DFT results

Calculations on AsS₂Sb₂ (C2/m) with r²SCAN with spin–orbit coupling (remark: The undoped crystal's own electrons and holes change the coefficient by 10 μV/K or more up to 10¹⁸ per cm³ at 600 K and up to 10¹⁹ at 900 K, and the second set's often at heavier doping and lower temperature too. Those values, of which some even have their sign reversed, hang on the gap, and on giving electrons and holes the same relaxation time. r2SCAN usually makes a gap too narrow. HSE06 gives these bands a gap of 0.59 eV) yield an intrinsic Seebeck coefficient along the direction of highest electrical conductivity at room temperature of -442 uV/K, an intrinsic Seebeck coefficient along the direction of highest electrical conductivity at 600 K of -280 uV/K, an intrinsic Seebeck coefficient along the direction of highest electrical conductivity at 900 K of -232 uV/K, a Seebeck coefficient S of the undoped material at room temperature along the axis of second-highest conductivity of 464 uV/K, a Seebeck coefficient S of the undoped material at 600 K along the axis of second-highest conductivity of 297 uV/K and a Seebeck coefficient S of the undoped material at 900 K along the axis of second-highest conductivity of 223 uV/K.
With r²SCAN+D3(BJ), we obtain for C4H6N4O3S2 (P-1) (at 3 GPa) a volume of 9 A^3/atom. Measurements on C4H6N4O3S2 (P-1) at ambient pressure find a volume of 10.81 Å³/atom (100 K, diffraction).
Calculations on amorphous Ti₀.₅Y₀.₅O₁.₂₇N₀.₃₂/4H-SiC with r²SCAN with hybrid band edges (remark: a learned potential made the glass; this method failed a lab check: barrier for electrons) yield an electron injection barrier of -0.381 eV.
With r2SCAN meta-GGA, we obtain for rhombohedral neodymium oxide fluoride (R-3m) (at T = 300 K) a percentage ratio of third-order to harmonic forces under classical thermal sampling of 16, a percentage of the inverse lifetime of heat-carrying phonons due to four-phonon collisions of 4 and a percentage contribution of tunneling to thermal conductivity of 3.
Calculations on GdRh₃Si₂ (P6/mmm) with r2SCAN meta-GGA yield a principal EFG component V_zz at the Gd site of 7.98 ×10²¹ V/m², a Gd quadrupolar asymmetry parameter η_Q of 0.00, a Gd quadrupolar coupling constant C_Q (absolute value) of 245 MHz, a highest nuclear quadrupole resonance frequency of gadolinium of 123 MHz, a principal EFG component V_zz at the Rh site of 4.12 ×10²¹ V/m² and a Rh quadrupolar asymmetry parameter η_Q of 0.01.
With r²SCAN+U, we obtain for a random alloy of (Mn₀.₇₅Ca₀.₂₅)₂SiO₄ (Pnma) a heat of formation of -2.7 eV per atom.
Calculations on Rb4IrO4 (I4/m) with HSE06 hybrid DFT yield a computed E_g^dir of 2.45 eV.
Calculations on the hexagonal La(0001)/trigonal Hf₂N₂S(0001) interface, coincidence cell 2 with r²SCAN+rVV10 yield a shortest distance across the interface of 2.69 Å and an interface dipole (ID) of -0.712 eV.
With r2SCAN meta-GGA, we obtain for Ba₂H₂Ir₃Ni₄Y₂ (C2/m) a computed band gap of 0.0 eV.
With r2SCAN meta-GGA, we obtain for Ag₂Sn (I4/mmm) an interband ε_2 at 3 eV of 13 and an interband ε_2 at 5 eV of 3.3.
Calculations on Ag₃Al₄Ba₂Mg (P-4m2) with r2SCAN meta-GGA (remark: metallic, and in good metals electrons carry most of the heat) yield a ratio of bulk to shear moduli (K/G) of 2.54, a P-wave velocity V_P of 3.94 km s⁻¹, a S-wave velocity V_S of 2.00 km s⁻¹, an average speed of sound of 2.25 km s⁻¹, a T_D of 231 K and a κ_min of 0.53 W/mK.
With r2SCAN meta-GGA, we obtain for Ni₄PtY (Cmmm) a real part of the dielectric function at 633 nm of -6.7 and an imaginary dielectric function ε_2(633 nm) of 23.
Calculations on CaLa₆Te₈ (Fm-3m) with r²SCAN+rVV10 yield a n(La 5d) per atom summed over filled states of 2.1, a n(La 4f) per atom summed over filled states of 0.2, an occupied La 4f band centre relative to E_F of -2.35 eV, a n(Te 5s) per atom summed over filled states of 1.6, an occupied Te 5s band centre relative to E_F of -11.83 eV and a n(Te 5p) per atom summed over filled states of 4.5.
With DFT (PBEsol), we obtain for CuGaLaNi (R3m) a volume of 18 A^3/atom.
Calculations on ordered ZnTe₀.₅Se₀.₅ (R3m) with r2SCAN meta-GGA (remark: signs depend on the cell's orientation) yield a SHG coefficient d33 of 52.2 pm/V, a SHG coefficient d22 of -28.6 pm/V and a SHG coefficient d31 of -18.3 pm/V.
With GFN1-xTB (tight binding), we obtain for 1T-titanium disulphide (P-3m1) (uniaxial ε_[11-20] = +2%, ε_⊥ = 0) (remark: doubtful: it relaxed to a cell whose proportions differ from the given one's by over 8%) a frequency of the lowest Γ-point optical mode (negative values denote imaginary frequencies) of 216.2 cm⁻¹.
Calculations on Ir2CuZn (P4mm) (+0.75% uniaxial strain along [100]) with HSE06 hybrid DFT yield a frequency of the lowest Γ-point optical mode (negative values denote imaginary frequencies) of 110.8 cm⁻¹.
With r²SCAN+D3(BJ), we obtain for SnTe₄Zr (P2/m) a frequency of the lowest Γ-point optical mode (negative values denote imaginary frequencies) of 30.33 cm⁻¹.
Calculations on layered perovskite La₂Na₂O₁₀Ti₃ with r2SCAN meta-GGA yield a G-modulus of 67 GPa and an elastic modulus of 174 GPa.
Calculations on Ge/Si0.1875Ge0.8125 on Si0.5Ge0.5(001) with HSE06 with spin–orbit coupling yield a conduction band offset E_c(Si₀.₁₈₇₅Ge₀.₈₁₂₅) − E_c(Ge) of -0.065 eV, a valence band offset E_v(Ge) − E_v(Si₀.₁₈₇₅Ge₀.₈₁₂₅) of 0.196 eV, a computed E_g(Ge) of 0.681 eV and a computed E_g(Si₀.₁₈₇₅Ge₀.₈₁₂₅) of 0.812 eV.
Calculations on a complex of a Si-on-Hf antisite defect and substitutional N on the O site (SiHf–NO) in hafnon (hafnium(IV) silicate) with PBE0 (remark: N_O–Si_Hf(+4) may not be converged) yield an E_b ((N_O-Si_Hf)•••• formed from N_O•••• + Si_Hf×, positive if bound) of 3.59 eV.
With r²SCAN+rVV10 with HSE06 band edges, we obtain for substitutional Mg on the Sc site (MgSc) in Cl₆Cs₂LiSc (R-3m) (Wyck. 3a, frac. coords. 0 0 0) (remark: further charges may be stable) a (0/-1) CTL above the VBM of 1.62 eV and a (0/-1) CTL below the CBM of 3.79 eV.
With r2SCAN meta-GGA, we obtain for AsPt₂Y₅ (I4/mcm) a K_0 of 76 GPa.
Calculations on the (101) surface of HoMn2Ge2 (I4/mmm) (ending in Ge over Mn) with r2SCAN meta-GGA yield a work function of 4.7 eV.
With r2SCAN meta-GGA, we obtain for Si₂Sn (I4₁/amd) (biaxially strained by -0.75% in the (001) plane) a frequency of the lowest Γ-point optical mode (negative values denote imaginary frequencies) of 72.40 cm⁻¹, a directionally averaged lattice thermal conductivity κ_L at room temperature of 47.17 W/mK, a lattice contribution to the thermal conductivity normal to the c axis at room temperature of 53.85 W/mK, a c-axis lattice thermal conductivity at room temperature of 33.82 W/mK and a directionally averaged lattice thermal conductivity at room temperature without isotope scattering of 54.75 W/mK.
Calculations on a complex of a H interstitial and substitutional N on the C site (Hᵢ–N_C) in zinc-blende carborundum with r2SCAN meta-GGA yield a metastable (+2/+1) CTL above the VBM of 1.43 eV and a metastable (+1/0) CTL above the VBM of 0.09 eV.
With r²SCAN+rVV10, we obtain for As₂Cs₃In (Ibam) an energy above the ground-state hull of 3 meV/atom, a cohesive energy of 2.48 eV per atom and a density of 4.66 g/cm^3.
With r2SCAN meta-GGA, we obtain for Ge₂MgO₆Sn (C2/c) an effective mass of electrons of 1.00 mₑ.
Calculations on Au5Zn2 (Ibam) with r2SCAN meta-GGA yield a worst-axis ρ_0λ of 17.4 ×10⁻¹⁶ Ω m².
Calculations on CaLiN (Pnma) with derived from diffusion Monte Carlo on cohesion (with LDA's fixed nodes) and from the RPA on formation and cohesion (on r²SCAN's orbitals) yield a RPA underestimation of the cohesive energy of 0.17 eV per atom.
Calculations on ordered Sn₀.₅Si₀.₅O₂ (I-4) (+4.5% biaxial strain in (001), no Poisson relaxation) with HSE06+BSE yield a lowest direct exciton binding energy of 1.578 eV, a photon energy of the first optically allowed exciton resonance of 3.958 eV and a refractive index at 589 nm including excitonic effects of 1.666.
Calculations on CsKPo2 (P-6m2) with r²SCAN+rVV10 shifted to the HSE06 gap yield a n_∞ of 2.26, an electronic part of the relative permittivity (ε_el) of 5.09, a n at 589 nm of 2.58, an optical birefringence (λ → ∞) of 0.763, a birefringence Δn at 589 nm of 1.416 and a direct absorption edge (α = 1 μm⁻¹) of 1.77 eV.